wurtzite BP [P63mc], +2% uniaxial strain along [0001]
functional: PET-OMat-S (machine-learned potential)
mean atomic volume: 12 A^3/atom
lab value: unstrained BP (F-43m): volume = 11.68 Å³/atom (diffraction)

Sc4Hf3Ga [#187]
functional: a learned potential, quasi-harmonic to first order, on a structure that the potential relaxed and DFT didn't
mean linear thermal expansivity at 300 K calculated with a machine-learned force field (MLFF): 10.0 10⁻⁶/K
average coefficient of linear thermal expansion between 300 and 1000 K from a machine-learned interatomic potential: 10.3 10⁻⁶/K
MLIP-predicted mode-averaged Gruneisen parameter at T = 300 K: 1.31
(∂P/∂T)_V at 300 K from a machine-learned interatomic potential: 2.36 MPa/K
MLIP-predicted coefficient of thermal expansion αa at 300 K: 8.1 10⁻⁶/K
linear thermal expansion coefficient along the b axis at 300 K from a machine-learned potential: 8.1 10⁻⁶/K

Ca2Ti3N5 [R-3m]
functional: r²SCAN
mass per unit volume: 4.42 g/cc
formation energy ΔEcp relative to the most competing phases: 21 meV atom⁻¹
cohesive energy Ec: 5.89 eV per atom
total DOS at the Fermi energy: 0.20 per eV per atom

LiCdFeF6 [#163]
functional: r2SCAN+U
mass per unit volume: 4.43 g/cc

Mg2Pd2Sn [R-3m], wavelength: 633, thickness: 10
functional: PBEsol
minimum plasma frequency over polarization directions: 5.54 eV
ratio of the second-largest to the largest principal plasma energy: 1
reflectance R at λ = 633 nm: 45 %
plasmonic FOM (−Re ε/Im ε) at 633 nm: 0.00
L*: 72
a*: 4

β-NaN3
functional: LDA
lowest q = 0 optical phonon frequency ν_opt (minus sign if imaginary): 130.9 1/cm

Li6Mg5In4Cl20 [#12], spin-unpolarized
functional: r2SCAN+rVV10
ΔEf: -1.9 eV per atom

Ag2S [I41/amd]
functional: r2SCAN+D4
mean atomic volume: 20 A^3/atom
lab value: Ag2S (P21/c): volume = 18.93 Å³/atom (diffraction)

CsCl-type MgRh [Pm-3m]
functional: PBEsol
ΔEf: -0.4 eV per atom

HfAu2Zn [Fm-3m]
functional: r²SCAN
remark: doubtful
Fermi velocity averaged over the Fermi surface: 7.689 10⁵ m/s

CsOH·4H2O [#8]
functional: r2SCAN+rVV10
mass per unit volume: 2.38 g/cc
formation energy ΔEcp relative to the most competing phases: 31 meV atom⁻¹
cohesive energy Ec: 3.56 eV per atom

BaCrF6 [#12]
functional: r2SCAN+U
remark: the magnetic order is undecided
maximum atomic magnetic moment μ_max: 1.62 Bohr magnetons
magnetization: 0.21 T
FM stabilisation energy against the most favourable competing order: 0.0 meV per magnetic atom

InCrCN [#123]
functional: SevenNet-0 (machine-learned potential)
lowest q = 0 optical phonon frequency ν_opt (minus sign if imaginary): -272.1 1/cm

Zr5Ir3H [#193]
functional: PBEsol, Reuss's bound at 300 K
bulk modulus in the Reuss approximation at 300 K calculated with the PBEsol functional: 168.8 GPa

Cr2Ni3Ga2B2 [Cmmm]
functional: PBE
mass per unit volume: 7.73 g/cc
formation energy ΔEcp relative to the most competing phases: 87 meV atom⁻¹
cohesive energy Ec: 4.83 eV per atom
total DOS at the Fermi energy: 0.59 per eV per atom

HfZrC [#160]
functional: PBEsol
calculated energy band gap: 0.0 eV

Rb2CoO3 [#63]
functional: r²SCAN
calculated direct gap Eg^dir: 1.31 eV

CaMgSn [#62]
functional: PBE
mass per unit volume: 3.71 g/cc
formation energy ΔEcp relative to the most competing phases: -103 meV atom⁻¹
cohesive energy Ec: 2.75 eV per atom
total DOS at the Fermi energy: 0.118 per eV per atom

Rb3ZnCl5 [#225]
functional: r2SCAN+rVV10
bulk modulus K: 13 GPa

CoS2 [#205]
functional: PBEsol
total magnetic moment per atom: 0.3 Bohr magnetons per atom
lab value: saturation moment per atom = 0.3 μB (cubic pyrite)

ferroelectric LiTaO3
functional: r²SCAN
mass per unit volume: 7.45 g/cc
formation energy ΔEcp relative to the most competing phases: -38 meV atom⁻¹
cohesive energy Ec: 6.53 eV per atom
lab value: density = 7.45 g/cm³ (trigonal, single crystal, 298 K)

Ga2(NH2)Cl4 [#1]
functional: an optimally tuned hybrid (PBE-based, with a spin-orbit correction)
calculated energy difference ΔEg between the smallest direct and fundamental band gaps using the optimally tuned (OT) hybrid: 0.16 eV

Li4FeAs2 [#28]
functional: r2SCAN, averaged at 300 K
avg. mh*: 0.73 m_e

Na2LiSbSe3 [#198]
functional: r²SCAN
mean atomic volume: 25 A^3/atom

ZrSnSe4 [C2/m], sheet, 4 layers
functional: PBE+D3(BJ)
energy of cleavage: 0.4 J/m²

Cd3SiO5 [#215]
functional: r²SCAN
mass per unit volume: 6.35 g/cc
cohesive energy Ec: 4.23 eV per atom

RbTlTi2O5 [Cm]
functional: r2SCAN, of the electrons alone, at long wavelengths
optical refractive index: 2.050
Δn: 0.115

La2MnPtO6 [#148]
functional: r²SCAN
hole effective mass in the heaviest direction: 3.26 m_e
separation ΔE between the top valence band and the next lower band at the hole band edge: 0.31 eV
minimum interband spacing to the next-higher band over near-edge electron states: 0.20 eV
smallest separation ΔE_min to the next band for near-edge hole states: 0.17 eV

C15 ZrV2
functional: PBEsol
lowest q = 0 optical phonon frequency ν_opt (minus sign if imaginary): 130.6 1/cm

alpha-Tl
functional: PBE
lowest q = 0 optical phonon frequency ν_opt (minus sign if imaginary): 30.21 1/cm

Mg2Pd [#62]
functional: PBE
total magnetic moment per atom: 0.0 Bohr magnetons per atom

RbAuSe [#51]
functional: r2SCAN+rVV10
calculated direct gap Eg^dir: 1.59 eV